Crystal & Space group & Case & Theory & Remark & Result & experimental value \\
\hline
rhombohedral ordered Hg$_{0.25}$Mg$_{0.75}$S$_{0.75}$Se$_{0.25}$ & #160 & - & PBEsol & doubtful & total (electronic + ionic) dielectric constant 9 & - \\
orthorhombic CoMnB$_2$ & #26 & at a pressure of 2 GPa & PET-OMat-S (machine-learned potential) & - & average volume per atom 8 Å³ per atom & - \\
In$_{0.375}$Al$_{0.625}$As$_{0.625}$P$_{0.375}$/In$_{0.1875}$Ga$_{0.8125}$As$_{0.9375}$Sb$_{0.0625}$ interface (substrate: InP(001)) & - & - & HSE06+SOC & - & conduction band lineup (In$_{0.1875}$Ga$_{0.8125}$As$_{0.9375}$Sb$_{0.0625}$ measured from In$_{0.375}$Al$_{0.625}$As$_{0.625}$P$_{0.375}$) -0.662 eV; valence band lineup (In$_{0.375}$Al$_{0.625}$As$_{0.625}$P$_{0.375}$ measured from In$_{0.1875}$Ga$_{0.8125}$As$_{0.9375}$Sb$_{0.0625}$) -0.539 eV; calculated energy gap of In$_{0.375}$Al$_{0.625}$As$_{0.625}$P$_{0.375}$ 1.749 eV; calculated energy gap of In$_{0.1875}$Ga$_{0.8125}$As$_{0.9375}$Sb$_{0.0625}$ 0.548 eV & - \\
rhombohedral Zn$_3$CoZr$_2$ & #166 & - & r²SCAN+SOC & - & Co orbital moment for magnetization along the c axis 0.080 μ_B; orbital moment μ$_L$ of Co for spins parallel to the a axis 0.080 μ_B & - \\
C32H22F10N2O6 & P-1 & - & r²SCAN+rVV10 & - & formation energy relative to the convex hull 299 meV/atom; cohesive energy 5.11 eV per atom; mass density 1.69 g/cc & - \\
tetragonal Sn$_6$YSr & #123 & - & r2SCAN & - & V$_{zz}$(Sr) 1.32 ×10²¹ V/m²; η of the EFG at Sr 0.00; abs(C$_Q$) for Sr 9.72 MHz; Sr NQR frequency ν$_{NQR}$ (highest line) 1.62 MHz; V$_{zz}$(Y) -1.83 ×10²¹ V/m²; η of the EFG at Y 0.00 & - \\
orthorhombic AlCo$_3$Ti$_3$ & #63 & - & r2SCAN & - & formation energy per atom -0.3 eV per atom & - \\
orthorhombic Au$_3$PdCa$_4$ & #25 & - & r2SCAN & - & width of the hyperbolic frequency range 0.00 eV; average interband contribution to Im(ε) in the 800–2500 nm range 21 & - \\
monoclinic ordered Sn$_{0.5}$Ge$_{0.5}$F$_3$ & #15 & - & r²SCAN shifted to the HSE06 gap & - & photon energy hν at the 1 per micron onset of direct absorption 5.91 eV; calculated energy difference ΔE (absorption onset minus band gap) 0.05 eV; photon energy hν at the 10 per micron onset of direct absorption 6.13 eV; absorption coefficient at 589 nm from direct transitions 0.00 per μm; η$_{max}$ of an ideal 0.5 μm thick solar cell (direct transitions only) 0.0 % & - \\
Cs3GdO3 & C2/m & - & r²SCAN+rVV10 & - & maximum spin moment within an atomic sphere 6.77 μ_B & - \\
monoclinic ordered Ga$_{0.25}$Al$_{0.75}$N & #8 & N 1s level, reference: TiN, in space group 225 & r2SCAN & - & binding energy below the valence band edge 395.03 eV; BE shift -2.14 eV; core-level shift excluding final-state screening -3.56 eV; screening correction to the initial-state core-level shift 1.43 eV & - \\
tetragonal RuPt$_9$Mg$_2$ & #123 & - & PBEsol & - & C$_{33}$ 331.4 GPa; C$_{44}$ 120.8 GPa; ν$_{VRH}$ 0.316; v$_L$ (polycrystal) 4.563 km/s; speed of sound (shear waves, polycrystal) 2.369 km/s; elastic-constant Debye temperature T$_D$ 321.2 K & - \\
TaNiAs2 & P-3m1 & - & r2SCAN & - & volume-normalised absorption cross-section of a small spherical particle in water over 400–700 nm 14 μm²/μm³; volume-normalised absorption cross-section of a small spherical particle in water over 700–1350 nm 5.1 μm²/μm³ & - \\
tetragonal RhLa$_3$Se$_2$ & #139 & - & r²SCAN+rVV10 & - & electron occupation of the 5d subshell per lanthanum atom 2.0; La 5d-band center vs. E$_F$ (occupied states) -2.96 eV; electron occupation of the 4f subshell per lanthanum atom 0.2; La 4f-band center vs. E$_F$ (occupied states) -2.52 eV; electron occupation of the 4d subshell per rhodium atom 8.3; Rh 4d-band center vs. E$_F$ (occupied states) -2.69 eV & - \\
β-AlGaO$_3$ & - & - & GW (G₀W₀@r²SCAN) & - & calculated direct band gap 6.34 eV; QP weight at the VBM 0.80; quasiparticle renormalization factor Z at the CBM 0.85; bandgap calculated with spin–orbit coupling (SOC) 6.20 eV; calculated smallest direct gap including spin–orbit coupling (SOC) 6.34 eV & AlGaO3 (alloy, R-3c): band gap = 6.45 eV (film, XPS energy-loss onset) \\
tetragonal Bi$_2$NiTi$_4$ & #140 & - & r2SCAN & - & shear modulus μ 53 GPa & - \\